Calculated properties

r²SCAN+D3 gives AuTeI (P21/c) an atomic volume of 33.0 Å³/atom. In experiments on it, the volume is 32.36 Å³/atom (diffraction).
DFT-PBE predicts that cubic Tm$_3$Pt (Pm-3m, No. 221) has an atomic volume of 23.9 Å³/atom.
DFT-PBEsol predicts that fcc Au (at 3 GPa) has an atomic volume of 16.7 Å³/atom. Experiment gives Au (Fm-3m) at ambient pressure a volume of 16.88 Å³/atom (293 K, diffraction).
PET-OMAD-S (machine-learned potential) gives rhombohedral MgCdS$_2$ (R3m, No. 160) an atomic volume of 23.6 Å³/atom.
MEAM (force field) gives hcp Mg (P63/mmc) (-1.5% biaxial strain in the (0001) plane) an atomic volume of 22.7 Å³/atom. As measured, unstrained Mg (P63/mmc) has a volume of 23.79 Å³/atom (diffraction).
DFT-PBEsol gives tetragonal BaAl$_6$Ge$_2$ (P4/mmm, No. 123) an atomic volume of 19.9 Å³/atom.
r²SCAN+D4 predicts that cubic MoIrAl (F-43m, No. 216) has an atomic volume of 17.0 Å³/atom.
r²SCAN+rVV10 gives orthorhombic TbBiTe$_3$ (Fddd, No. 70) an atomic volume of 36.1 Å³/atom.
r²SCAN+rVV10 predicts that orthorhombic Rb$_3$PdF$_5$ (Pnma, No. 62) has an atomic volume of 20.4 Å³/atom.
AM05 gives Ta2NbN3 (R32) (+3.6% biaxial strain in the (0001) plane) an atomic volume of 11.3 Å³/atom.
r²SCAN+rVV10 gives RbLiTlAsO4 (Cmc21) an atomic volume of 16.3 Å³/atom.
DFT-r2SCAN gives hexagonal TlRh$_3$Te$_2$ (P6/mmm, No. 191) an atomic volume of 20.7 Å³/atom.